- MgGaAlTe2Se2 (P1), free holes: r2SCAN+SOC max. power factor/τ (T = 300 K) 15 ×10¹⁰ W/(m K² s), max. power factor/τ (T = 600 K) 30 ×10¹⁰ W/(m K² s), max. power factor/τ (T = 900 K) 37 ×10¹⁰ W/(m K² s)
- LiCrP2O7 (C2): r2SCAN+U hull distance 0.0 meV atom⁻¹, crystallographic density Dx 3.41 g cm⁻³; vs lab value: LiCrP2O7 (P21): density 3.09 g/cm³ (calculated from X-ray cell, X-ray diffraction)
- NiSbO(PO4)2 (Pnma): r2SCAN+U hull distance 109 meV atom⁻¹, crystallographic density Dx 3.83 g cm⁻³, energy of formation including the spin-orbit interaction -1.877 eV atom⁻¹
- DyCoSi2 (Cmcm): DFT (r2SCAN) C11 203 GPa, C12 91.6 GPa, C13 70.2 GPa, C22 233 GPa, C23 115 GPa, C33 238 GPa
- CuAsP (P21/c): DFT (r2SCAN) shear modulus μ 50.5 GPa, elastic modulus 127 GPa, transverse contraction ratio 0.26, crystallographic density Dx 5.27 g cm⁻³, bulk modulus 86.3 GPa, universal anisotropy index A^U 0.45
- K2In2BiAs (P4mm): r2SCAN+rVV10, for the best-conducting or the mean polarisation photon energy at which the interband ε2 reaches 1 for the best-conducting or the mean polarization 0.53 eV
- ScTi2Co9 (R-3m): DFT (r2SCAN) bare plasma frequency ωpl 2.92 eV, rms electron group velocity at EF 2.07 ×10⁵ m/s, ρλ 15.1 ×10⁻¹⁶ Ω m², ħω_p,min 2.90 eV, ωp,max 2.93 eV, resistivity scaling figure of merit ρλ for the best axis 14.8 ×10⁻¹⁶ Ω m²
- ordered Ba0.125Ca0.875 (Immm): DFT (r2SCAN) average Bader volume of Ba 46.2 Å^3, average Bader volume of Ca 46.5 Å^3
- Mo3In (P4/mmm): vdW-DF3-opt1 mean atomic volume 16.9 A^3/atom
- Si2ON2 (Cmc21): optB86b-vdW formation energy per atom -1.73 eV atom⁻¹; vs lab value: formation enthalpy -888 kJ/mol (powder, 298.15 K, Knudsen-cell mass spectrometry)
- Li2Mg2NiRhIn2 (P-4m2): DFT (r2SCAN) In-site Vzz 1.59 ×10²¹ V/m², (Vxx − Vyy)/Vzz at the In site 0.86, magnitude of the In quadrupole coupling constant 29.7 MHz, highest In NQR frequency 4.64 MHz
- CaLa2CrO6 (P-1): hybrid DFT (HSE06) largest unsigned sphere-projected magnetic moment among chromium sites 1.68 Bohr magnetons